Simulation summary

* smithsonite (ZnCO3) (space group R-3c): HSE06 hybrid DFT calculated band-gap energy 5.86 eV
* fergusonite YNbO4 (space group C2/c), -2.25% biaxial strain in the (010) plane: DD-RSH-CAM calculated band-gap energy 6.35 eV; vs measured: unstrained YNbO4 (C2/c): optical gap = 4.3 eV (luminescence excitation spectrum)
* AgAuTe (space group C2/m), (001) surface, 11.1 Å film: HSE06 hybrid DFT calculated band-gap energy 0.00 eV
* VF2 (space group Pa-3): HSE06 hybrid DFT calculated band-gap energy 3.97 eV
* BaCd₂P₂ (space group P-3m1): HSE06 hybrid DFT calculated band-gap energy 1.54 eV; vs measured: band gap = 1.46 eV (powder, photoluminescence)
* Ru3Ni2Al5 (space group P2/m), +1.5% biaxial strain in the (001) plane, other dimensions held: DFT (PBEsol) calculated band-gap energy 0.00 eV
* C₃₃H₃₃Fe₃MoO₃P₃ (space group R3): r2SCAN+rVV10 calculated band-gap energy 3.03 eV
* NbCrCo (space group Imma): r2SCAN+rVV10 calculated band-gap energy 0.00 eV
* In4Te3 (space group Pnnm): HSE06 hybrid DFT calculated band-gap energy 0.52 eV; vs measured: band gap = 0.48 eV
* InGa7Sb8 (space group F-43m): r2SCAN meta-GGA calculated band-gap energy 0.18 eV
* F₆Hg₃Se₂V (space group C2/m): HSE06 hybrid DFT calculated band-gap energy 3.20 eV
* manganese tribromide (space group R-3), AFM, alternating (0001) planes: optPBE-vdW calculated band-gap energy 0.00 eV
* ordered Al₀.₅Ga₀.₅Te (space group Cm): HSE06+D3 calculated band-gap energy 1.39 eV
* Zn2Ga12Al5 (space group C2/m): r2SCAN meta-GGA calculated band-gap energy 0.00 eV
* ordered Mg₀.₇₅Hg₀.₂₅S (space group P-43m): GW (G₀W₀@HSE06) calculated band-gap energy 3.84 eV
* ordered Mg₀.₄Cd₀.₆Se₀.₄Te₀.₆ (space group Imm2): HISS calculated band-gap energy 2.23 eV
* Mn2Pd2Au (space group C2/m): r2SCAN meta-GGA calculated band-gap energy 0.00 eV
* BiHRb₄ (space group Cmcm): HSE06 hybrid DFT calculated band-gap energy 1.06 eV
* HfAuAl (space group P63/mmc), on the lattice of NbAuAl: HSE06 hybrid DFT calculated band-gap energy 0.00 eV
* As₄HfNi₃PdZr₂ (space group Pm): HSE06 hybrid DFT calculated band-gap energy 0.00 eV
* magnesium boron nitride (space group P4/mmm): revPBE0 calculated band-gap energy 2.02 eV
* CuCoCl3 (space group C2/m): r2SCAN+U+rVV10 calculated band-gap energy 1.21 eV
* Au₂BaGaZn (space group I-4m2): HSE12s calculated band-gap energy 0.00 eV
* ClNa₃O₄W (space group P4/nmm): revPBE+D3 (remark: D3 may have made this false) calculated band-gap energy 4.85 eV
* CdCu₂GeS₃Se (space group Cm): HSE06 hybrid DFT calculated band-gap energy 1.46 eV
* AlGaInN₃ (space group P3m1), under 10 GPa pressure: r2SCANh calculated band-gap energy 2.04 eV
* KS₃Sn (space group P-1): HSE06 hybrid DFT calculated band-gap energy 2.30 eV
* pentatitanium trisilicide (space group P6₃/mcm): DFT (PBEsol) calculated band-gap energy 0.00 eV; vs measured: band gap = 0 eV (metallic, no gap)
* Pb₄Se₅Sn (space group R-3m): r2SCAN+rVV10 calculated band-gap energy 0.31 eV
* Hg₃Se₄Tl₂ (space group C2/c), r2SCAN+rVV10 optimized structure: QSGW with the vertex calculated band-gap energy 1.96 eV; vs measured: optical gap = 1.57 eV (at an unstated temperature)
* InO₇Ti₂Y (space group Imma): HSE06 hybrid DFT calculated band-gap energy 2.99 eV
* ordered CdSnSb₀.₅P₁.₅ (space group C2): HSE06 hybrid DFT calculated band-gap energy 0.81 eV